Lattice constant a: theory against experiment

### FeNiN (P4/mmm)
| source | value | notes |
|---|---|---|
| DFT (PBE) | 2.794 Å | calculated |
| expt. | 2.83 Å | filled-up AuCu I type (tP3) |

### α-Al2O3
| source | value | notes |
|---|---|---|
| HSE06 hybrid DFT | 4.754 Å | calculated |
| r2SCAN meta-GGA | 4.756 Å | calculated |
| PBE0 | 4.753 Å | calculated |
| LAK | 4.771 Å | calculated |
| DFT-LDA | 4.729 Å | calculated |
| expt. | 4.759 Å | α (corundum) |
| expt. | 4.75 Å | hexagonal, single crystal |

### L21 MnRu2Sb
| source | value | notes |
|---|---|---|
| r2SCAN meta-GGA | 6.204 Å | calculated |
| DFT (PBEsol) | 6.161 Å | calculated |
| expt. | 6.201 Å | L21, 298 K |

### Ga2Te5 (I4/m)
| source | value | notes |
|---|---|---|
| DFT (PBEsol) | 7.871 Å | calculated |
| r2SCAN meta-GGA | 8.147 Å | calculated |
| DFT (PBE) | 8.205 Å | calculated |
| HSE06 hybrid DFT | 8.106 Å | calculated |
| expt. | 7.913 Å | X-ray diffraction |

### Ag2V3S6Te (P-62m)
| source | value | notes |
|---|---|---|
| r2SCAN meta-GGA | 5.531 Å | calculated |
| expt. | 5.535 Å | 293 K, X-ray diffraction |

### TiNiGa (P-62m)
| source | value | notes |
|---|---|---|
| DFT-LDA | 6.637 Å | calculated |
| DFT (PBEsol) | 6.705 Å | calculated |
| r2SCAN meta-GGA | 6.702 Å | calculated |
| expt. | 6.798 Å | diffraction |

### Zr6CI12 (R-3)
| source | value | notes |
|---|---|---|
| r2SCAN meta-GGA | 14.82 Å | calculated |
| HSE06 hybrid DFT | 14.89 Å | calculated |
| expt. | 14.508 Å | hexagonal axes |

### LaSbOSe2 (P4/nmm)
| source | value | notes |
|---|---|---|
| DFT (PBE) | 4.102 Å | calculated |
| expt. | 4.143 Å | powder, X-ray diffraction |

### In4Br7 (R-3m)
| source | value | notes |
|---|---|---|
| r2SCAN meta-GGA | 7.656 Å | calculated |
| expt. | 7.577 Å | diffraction |

### L12 Pd3Pb
| source | value | notes |
|---|---|---|
| r2SCAN meta-GGA | 4.075 Å | calculated |
| DFT (PBE) | 4.111 Å | calculated |
| HSE06 hybrid DFT | 4.065 Å | calculated |
| DFT-LDA | 3.999 Å | calculated |
| revPBE+D3 | 4.026 Å | calculated |
| expt. | 4.02 Å | synthetic |
| expt. | 4.035 Å | L1_2 |

### zinc-blende BePo
| source | value | notes |
|---|---|---|
| HSE06 hybrid DFT | 5.838 Å | calculated |
| r2SCAN meta-GGA | 5.87 Å | calculated |
| expt. | 5.838 Å | zincblende, 298 K |

### K3NaS2O8 (P-3m1)
| source | value | notes |
|---|---|---|
| DFT (PBEsol) | 5.668 Å | calculated |
| r2SCAN meta-GGA | 5.662 Å | calculated |
| expt. | 5.68 Å | glaserite |
| expt. | 5.68 Å | diffraction |
| expt. | 5.635 Å | single crystal, 90 K, single-crystal X-ray diffraction |